DFT results

Within HSE06, Tl₄Sn₅Sb₈Se₂₄ (space group C2/m, #12) is found to have a calculated bandgap of 0.06 eV.

LaCrOS₂ (space group Pnma, #62) was studied in HSE06, where its calculated bandgap equals 2.05 eV.

Within HSE06, scheelite-type lead tungstate (at the r²SCAN equilibrium geometry) is found to have a calculated bandgap of 4.43 eV. In the lab, it shows a band gap of 3.9 eV (scheelite).

Within r2SCAN, CrFe₄Pd₁₅ (space group P4/mmm, #123) is found to have a calculated bandgap of 0.00 eV.

Na3Ho2BiO6 (space group C2/m) was studied in HSE06 (remark: 4f levels left out), where its calculated bandgap equals 4.41 eV.

BaSr₄Ti₅O₁₅ (space group P4/mmm, #123) was studied in HSE06, where its calculated bandgap equals 3.29 eV. As measured, Ba0.2Sr0.8TiO3 (alloy, Pm-3m) has a smallest direct gap of 3.63 eV (film, optical transmission).

Within HSE06, SrTiGeO₅ (space group P2₁/c, #14) is found to have a calculated bandgap of 4.55 eV.

Pd₃VS₄ (space group P4̄3m, #215) was studied in r2SCAN, where its calculated bandgap equals 0.00 eV.